## hexagonal Mn₃Ge (P6₃/mmc), substitutional Pt on the Ge site, substitution level 1/6
SevenNet-l3i5 (machine-learned potential) results
substitution energy E_sub: 0.3 eV

## xenotime YPO₄ (I4₁/amd)
HSE06 results
calculated lowest direct bandgap: 8.04 eV
expt.: optical gap = 8.55 eV (powder, 7 K, exciton peak in VUV luminescence excitation spectrum)